DFT results

MgNbPt₂ in #123 was studied in r2SCAN-L, where its density of electronic states g(E) within roughly 0.2 eV on either side of the Fermi level equals 0.398 states/eV per atom.

Within r2SCAN, C₂PdZr₄ in #63 (remark: metallic, and in good metals electrons carry most of the heat) is found to have a bulk/shear modulus ratio of 1.87, a P-wave velocity VP of 6.36 km s⁻¹, a transverse wave speed cT of 3.55 km s⁻¹, a Debye sound velocity vD of 3.95 km s⁻¹, a Debye temperature (ΘD) of 463 K and a κ_min of 1.2 W m-1 K-1.

The (10-11) surface of Zr5AlSb3 in P63/mcm (ending in half a plane of Al over Zr) was studied in r2SCAN, where its E_vac − EF equals 3.70 eV.

CdRb₄Sb₂ in #166 was studied in HSE06, where its theoretical band gap equals 1.31 eV.

GaSi₃V₁₂ in #47 was studied in r2SCAN, where its plasma energy equals 2.78 eV, its RMS Fermi velocity equals 1.87 ×10⁵ m/s, its ρλ equals 13.2 ×10⁻¹⁶ Ω m², its minimum unscreened plasma frequency equals 2.75 eV, its largest principal value of ωp equals 2.82 eV and its product of resistivity and electron mean free path along the most favourable axis equals 13.0 ×10⁻¹⁶ Ω m².

Within r2SCAN+rVV10, C₅H₁₀ClNO in #19 is found to have an energy spacing of the two uppermost valence bands of 0.00 eV.

the Ir (111)/single-layer ZrSe₃ contact was studied in r2SCAN+rVV10 with HSE06 band edges (remark: the sheet didn't stay whole; this method failed a lab check: a barrier's change between two contacts, against spectra), where its Ec − EF at the interface equals 0.207 eV and its EF − Ev at the interface equals 1.017 eV.

Within r2SCAN with spin–orbit coupling, Cl₆RbRu in #166 is found to have an anisotropy constant K of 0.32 MJ/m³ and a magnetocrystalline anisotropy (MCA) of 0.43 meV per magnetic atom.

La3NiInS7 in P63 was studied in r2SCAN, where its energy separation to the next valence band of the same spin equals 0.00 eV.

A neutral Pd vacancy (site 3 of 5) in MnPd14Cu in P4/mmm (32-atom cell, from the pure elements) was studied in r2SCAN, where its E_f equals 1.44 eV.

Ce₄N₂S₃ in #12 was studied in HSE06, where its theoretical smallest direct gap equals 1.07 eV.

Within HSE06 with spin–orbit coupling, electrons in CaGaN in P4/nmm is found to have a thermopower S with 1e+18 carriers/cm³ at 900 K of -12 uV/K, a thermopower S with 1e+19 carriers/cm³ at 900 K of -12 uV/K, a thermopower S with 1e+20 carriers/cm³ at 900 K of -12 uV/K and a thermopower S with 1e+21 carriers/cm³ at 900 K of -10 uV/K.

a NTiV₂(0 4 1) slab in #20 was studied in r2SCAN, where its surface energy γ equals 2.87 J/m2.

Within r2SCAN, CuInYZn in #216 is found to have an unscreened Drude plasma energy of 5.82 eV, a lowest plasmon energy of 13.14 eV, a threshold photon energy ħω_ib for interband absorption of 0.39 eV, a percentage of solar radiation absorbed by an opaque slab of 42 %, a visible light transmission (VLT) through a 10 nm film of 17 % and an interband ε2 averaged over 800–2500 nm of 7.8.

HfO₉Pb₃Zr₂ in #156 was studied in HSE06, where its mass density equals 8.550 g/cm³, its mean NN distance equals 2.104 Å, its lattice parameter a equals 5.877 Å, its unit-cell edge length c equals 7.315 Å and its Hf-site bond length averaged over the 6 nearest neighbours equals 2.098 Å.

HfO₂ in #60 was studied in r2SCAN, where its volume per atom equals 12.2 A^3/atom. As measured, HfO2 (P21/c) has a volume of 11.53 Å³/atom (diffraction).